First-principles data

(10-10)-oriented rhombohedral K2MnGeF6 surface (No. 148), 7.0 Å thick film by PBEsol+DMFT -> maximum long-time d-shell magnetic moment in the paramagnetic phase 4.899 Bohr magnetons, largest instantaneous d-electron local moment 4.909 Bohr magnetons
orthorhombic C3H6P2O3 (No. 31) by r²SCAN+rVV10 -> volume per atom 10.6 Å³/atom; vs measured: volume = 11.12 Å³/atom (173 K, diffraction)
Cu2GaAlSe4 (I-42m), Si on Ga's site, in the growth that favours it most by r²SCAN with HSE06 band edges -> formation energy for EF in the middle of the band gap 0.73 eV
monoclinic MgBe3Ge4P8 (No. 5) by evGW@r²SCAN -> calculated energy band gap 1.91 eV
tetragonal MnCoFe2Al8 (No. 123), superlattice, 1/1 stacking by PET-OMat-S (machine-learned potential) -> Voigt–Reuss–Hill shear modulus 72.19 GPa, VRH-averaged elastic modulus E 184.1 GPa, elastic stiffness constant C11 176.1 GPa, elastic stiffness constant C12 132.2 GPa, elastic stiffness constant C13 105.6 GPa, elastic stiffness constant C33 188.2 GPa
triclinic C14H28N4O18S2V2 (No. 2) by r²SCAN+rVV10 -> ratio of bulk modulus to shear modulus 2.26, longitudinal elastic wave velocity (vl) 4.39 km s⁻¹, transverse sound velocity 2.32 km s⁻¹, average acoustic velocity 2.59 km s⁻¹, TD 375 K, minimum lattice thermal conductivity 1.2 W/(m K)
(0001)-oriented rhombohedral ScSiSe3 surface (No. 148), terminated by 3 Se, with Si beneath, from the bulk band edges by hybrid DFT (HSE06) -> E_vac − E_CBM 4.63 eV
orthorhombic SrCa2PdO5 (No. 71) by DFT (r2SCAN) -> Ca quadrupolar coupling magnitude 2.78 MHz, maximum calcium nuclear quadrupole resonance (NQR) frequency 0.583 MHz
(10-10)-oriented hexagonal Pt5Al surface (No. 189), 16.6 Å thick film by rev-vdW-DF2 -> density of states within about 0.2 eV of the Fermi energy 1.064 states/eV per atom
trigonal Nb2CuCS2 (No. 156) by DFT (PBEsol) -> room-temperature resistivity 49.8 uOhm cm
α-germanium selenide (No. 62), Br on the Se site (Br(Se)) by hybrid DFT (HSE06) (remark: further charges may be stable) -> E(1+/1-) - E_VBM 1.27 eV, E_CBM - E(1+/1-) 0.08 eV
cubic Ir2Zn11 (No. 217), neutral Ir vacancy (V(Ir)), iridium chemical potential at its upper limit by DFT (r2SCAN) -> defect formation energy (no ionic relaxation) 1.92 eV, Δμ_tot 0.0 Bohr magnetons
(010)-oriented orthorhombic lanthanum tantalate surface, O-terminated, with La beneath by DFT (r2SCAN) -> E_surf 0.80 J m⁻²
La5AuSe4 (Immm) by r²SCAN+rVV10 -> ρλ figure of merit along the worst transport axis 49.3 ×10⁻¹⁶ Ω m²
tetragonal KNb4O6 (No. 123) by DFT (r2SCAN) -> elastic constant C11 456 GPa, elastic constant C12 87.4 GPa, elastic constant C13 96.4 GPa, elastic constant C33 317 GPa, elastic constant C44 72.2 GPa, elastic constant C66 111 GPa
tetragonal Co2ZrGe2 (No. 139), +1.6% equibiaxial strain in (110) by DFT (r2SCAN) -> lowest optical phonon frequency at Γ (imaginary shown as negative) 129.8 cm⁻¹
CrHfSbO6 (P-31c) by r²SCAN+U -> K0 219 GPa
tetragonal LaMgRhSn2 (No. 129) by hybrid DFT (HSE06) -> calculated energy band gap 0.00 eV
orthorhombic indium vanadate, ε_biax = +3% in the (001) plane, all other strains zero by hybrid DFT (HSE06) -> nearest-neighbor distance averaged over all atoms 1.780 angstrom, shortest In–neighbor distance in the first coordination shell 2.162 angstrom, longest In–neighbour distance in the first coordination sphere 2.223 angstrom
triclinic HgAlCl5 (No. 2) by r²SCAN+rVV10 -> electric field gradient (EFG) Vzz at aluminum nuclei -1.26 ×10²¹ V/m², EFG asymmetry parameter η at the Al site 0.87, Al quadrupolar coupling magnitude 4.45 MHz, maximum aluminum nuclear quadrupole resonance (NQR) frequency 1.20 MHz
alpha-tellurium dioxide by r²SCAN shifted to the HSE06 gap -> direct-transition absorption onset at α = 1 × 10⁴ cm⁻¹ 4.21 eV, calculated absorption onset relative to the band gap 0.06 eV, direct-transition absorption onset at α = 10 × 10⁴ cm⁻¹ 4.51 eV, α_dir(589 nm) 0.00 per μm, theoretical maximum power conversion efficiency of a 0.5 μm thick solar cell from direct absorption 0.0 %
AlB2-type zirconium diboride, dilute Hf on the Zr site (Hf(Zr)) by DFT (r2SCAN) (remark: with a chemical potential of -3.19 eV for the replaced atom) -> enthalpy of solution from the pure element -3.20 eV
SrCaAg2Bi2 (P3m1) by r²SCAN+rVV10 -> modulus of rigidity (G) 27.0 GPa, E 67.8 GPa, Poisson ratio (ν) 0.26, density ρ 7.67 g/cm3, bulk modulus −V(∂P/∂V) 43.1 GPa, universal elastic anisotropy index 0.41
triclinic Ba2LaRuO6 (No. 2), -0.5% equibiaxial strain in (100) by hybrid DFT (HSE06) (remark: not the ground state) -> lowest optical phonon frequency at Γ (imaginary shown as negative) 21.44 cm⁻¹